Calculated properties

magnesium vanadium fluoride MgVF₆ (C2/m), C2/m ordering, 56% unlike pairs
functional: DFT-PBEsol
net magnetic moment μ: 0.12 μB per atom

beryllium cadmium arsenide BeCdAs₄ (F222), carriers: holes, per-atom: 0.1
functional: DFT-r2SCAN
SC transition temperature (r2SCAN, hole-doped, 0.1 h⁺/atom): 20.2 K
anisotropic Tc at a doping of 0.1 holes per atom (r2SCAN): 20.4 K
e-ph coupling parameter for 0.1 doped holes per atom using the r²SCAN functional: 1.80
ω_log (r2SCAN, 0.1 holes/atom): 10.9 meV

Cr-Co-Rh-Ga compound CrCoRh₄Ga₂ (P4/mmm)
functional: r2SCAN + spin-orbit coupling
orbital moment of Co for c-axis magnetisation: 0.098 μB
mL(Co) with spins along the a direction: 0.098 μB

half-Heusler MnAuSb
functional: DFT-r2SCAN
plasma frequency ωp: 0.96 eV
rms band velocity at the Fermi level: 3.58 ×10⁵ m/s
ρλ: 201 ×10⁻¹⁶ Ω m²

Ca-Sc-Pd compound Ca₂ScPd₃ (P4/mmm), (110) surface, film thickness 9.5 Å
functional: DFT-r2SCAN
workfunction: 3.10 eV

yttrium phosphide Y₂P (R-3m)
functional: r2SCAN+rVV10
energy above the convex hull: 67 meV per atom
cohesion energy: 5.27 eV per atom
crystallographic density Dx: 4.21 g/cm3

HgGa₄Sb₄Se (R3m)
functional: r2SCAN+rVV10
shear modulus μ: 30.2 GPa
Young modulus: 76.5 GPa
Poisson's coefficient ν: 0.27
crystallographic density Dx: 6.09 g/cm3
bulk modulus under hydrostatic loading: 55.0 GPa
universal elastic anisotropy index: 0.57

potassium sodium iron oxide K₂NaFeO₃ (Cmme)
functional: r2SCAN+U
B/G ratio: 2.12
longitudinal sound velocity: 5.66 km/s
transverse sound velocity: 3.05 km/s
average speed of sound: 3.40 km/s
θD: 400 K
lower limit of lattice thermal conductivity: 1.0 W m-1 K-1

scandium molybdenum oxide Sc₂MoO₆ (P4₂/mnm)
functional: DFT-HSE06
largest principal value of the lattice thermal conductivity tensor at 300 K (HSE06, phonon BTE): 5.09 W m-1 K-1

4H-SiC (P63mc), Sc on C's site, site 2b at 1/3 2/3 0.44, in the growth that favours it most
functional: r2SCAN with HSE06 band edges
remark: further charges may be stable
formation energy with the Fermi level at midgap: 8.69 eV

gold niobium telluride Au₃NbTe₄ (P-43m)
functional: HSE06 + spin-orbit coupling
intrinsic carrier concentration ni at T = 900 K: 3.1e+16 cm^-3

Rb₂VI₂Cl₄ (I4/mmm)
functional: r2SCAN+U+rVV10
valence-band effective DOS at 300 K: 6.6e+19 cm^-3
ΔE to next VB (same spin): 0.00 eV
energy separation between the spin-up and spin-down valence-band maxima: 0.01 eV

Sc2Rh5GeB2 (P4/mbm)
functional: r2SCAN + spin-orbit coupling
remark: The undoped crystal's own electrons and holes change the coefficient by 10 μV/K or more up to 10²¹ per cm³ at 300 K, up to 10²¹ at 600 K and up to 10²¹ at 900 K, and the second set's often at heavier doping and lower temperature too. Those values, of which some even have their sign reversed, hang on the overlap, and on giving electrons and holes the same relaxation time. r2SCAN can close a real gap. HSE06 gives these bands no gap
intrinsic thermopower at 300 K: -13 μV/K
intrinsic thermopower at 600 K: -24 μV/K
intrinsic thermopower at 900 K: -34 μV/K

LaBiO₂Cl₂ (P4mm)
functional: DFT-HSE06
calculated minimum vertical gap between the valence and conduction bands: 3.85 eV
calculated E_gap with SO coupling: 3.14 eV
calculated SOC-corrected minimum direct gap: 3.46 eV

Sc-Pt-Ag compound Sc₆Pt₅Ag (Immm)
functional: DFT-r2SCAN
Sc-3d N(EF) per eV per Sc atom: 0.64
Pt-5d N(EF) per eV per Pt atom: 0.26
Ag-4d N(EF) per eV per Ag atom: 0.076

InSbSe₃ (Cmc2₁)
functional: DFT-HSE06
calculated band gap: 0.67 eV
lab value: InSbSe3 (Pnma): band gap = 0.92 eV (optical measurement)

magnesium cadmium zinc telluride MgCd₄Zn₂Te₇ (Imm2)
functional: DFT-r2SCAN
longest Zn bond length in the first coordination shell: 2.690 Å

Pd5Zn2Al (Pbam)
functional: DFT-r2SCAN
Re(ε) at 633 nm: -11
imaginary dielectric function ε2(633 nm): 17

Sr₂ZnSi₂O₇ (P-42₁m)
functional: DFT-r2SCAN
εs: 8.2
lab value: static permittivity = 8.4 (polycrystal, microwave measurement)

yttrium chromium oxide YCrO₄ (P2₁/c)
functional: DFT-HSE06
calculated band gap: 2.24 eV

Rb₂(O₂)(OH) (Fmmm)
functional: r2SCAN shifted to the HSE06 gap
calculated absorption threshold measured from the band-gap energy: 0.21 eV
direct absorption onset at α = 10 μm⁻¹: 3.73 eV
α_dir(589 nm): 0.00 per μm
limiting efficiency of a 0.5-micrometre-thick solar cell based on the direct absorption spectrum: 3.4 %

Ti₂Sn(PO₄)₃ (R-3c)
functional: r2SCAN+U shifted to the HSE06 gap
long-wavelength refractive index: 3.12
electronic dielectric constant: 9.74
refractive index at 589 nm: 1.89
Δn (long-wavelength limit): 2.781
birefringence (λ = 589 nm): 0.223
direct absorption onset at α = 1 μm⁻¹: 0.41 eV

copper vanadium oxide CuV₆O₁₅ (P1)
functional: r2SCAN+U
average volume per atom: 11.9 Å³/atom

Zn5SeS4 (I-4m2), interstitial S
functional: r2SCAN with HSE06 band edges
300 K emission peak width (FWHM) for capture of a CBM electron by the +1 charge state: 0.37 eV